When rhombohedral InAlN2 (space group R-3m) (external pressure of 10 GPa) is calculated with r²SCAN, the lattice parameter along the a axis is 3.034 Å, the cell length c is 15.09 Å, the density ρ is 7.035 g/cc, the average nearest-neighbor distance is 2.111 Å, the minimum first-shell distance around N is 2.062 Å and the distance from N to its farthest first-shell neighbor is 2.259 Å.
When 1T-SnSe2 (space group P-3m1) is calculated with HSEsol, the computed energy band gap is 1.30 eV. In experiments on SnSe2 (P-3m1), the band gap is 1.2 eV (300 K, optical absorption).
When monoclinic LaZnF5 (space group C2/c) is calculated with r²SCAN, the computed widest gap in the density of states around E_F is 5.876 eV and the computed E_LUMO − E_HOMO is 5.876 eV.
We ran r²SCAN on B2 MgLa (space group Pm-3m) and found that its mean atomic volume is 31.4 A^3/atom. Experiment gives it a volume of 31.29 Å³/atom (diffraction).
We ran r²SCAN on orthorhombic SrMg2Al (space group Cmcm) and found that its color coordinate L* is 87, its CIELAB a* is -2, its CIELAB b* is 0.00 and its C*_ab is 2.
We ran r2SCAN shifted to the HSE06 gap on monoclinic LaAsP (space group P21/c) and found that its RI (long-wavelength limit) is 3.83, its high-frequency dielectric constant ε_∞ is 14.6, its refractive index at a wavelength of 589 nm is 4.18, its Δn(λ → ∞) is 0.332, its optical anisotropy Δn (589 nm) is 0.695 and its optical absorption edge at 1 μm⁻¹ (direct transitions only) is 1.27 eV.
When tetragonal TiGeO4 (space group I41/a) is calculated with HSE06 (remark: without LO-TO splitting), the highest-frequency Γ mode without LO–TO splitting is 827 cm⁻¹.
When cubic Cu2MgMn3O8 (space group P4332) is calculated with r2SCAN+U, the energy above hull (E_hull) is 1 meV per atom and the density ρ is 5.16 g/cc.
When C on N's site next to S on N's site in wurtzite AlN (space group P63mc) is calculated with PBE0, the binding energy of the complex (C_{N}^{+} + S_{N}^{+} → (C_{N}–S_{N})^{2+}, positive if bound) is -0.05 eV, the binding energy of the complex (C_{N}^{0} + S_{N}^{+} → (C_{N}–S_{N})^{+}, positive if bound) is 0.25 eV and the binding energy of the complex (C_{N}^{-} + S_{N}^{+} → (C_{N}–S_{N})^{0}, positive if bound) is 0.58 eV.
When orthorhombic BaCaZnAs2 (space group Cmc21) is calculated with r2SCAN+rVV10 and r2SCAN, the maximum thickness-shear-mode (TSM) coupling coefficient k² is 12.9 %, the maximum e_31,f of a clamped film is 1.15 C m⁻² and the largest piezoelectric energy harvesting (PEH) figure of merit is 7.6 GPa.
When Sr_{Lu} in cubic Lu3TlC (space group Pm-3m) (sublattice concentration 1/24) is calculated with r2SCAN+SOC, the DOS within ~0.4 eV of E_F is 0.321 states/eV per atom.
We ran PBEsol on trigonal CaMnTeSO8 (space group P3m1) and found that its formation enthalpy is -1.55 eV per atom.